Laboratory data

compound, source, bulk modulus [GPa]
Cu3Au (Pm-3m), measured, 152
"CePt2In7 (I4/mmm, powder, body-centered tetragonal, 293 K)", measured, 81.1
"AlSi2HO6 (P-1, 295 K)", measured, 47
"CeO2 (Fm-3m, powder, cubic fluorite)", measured, 202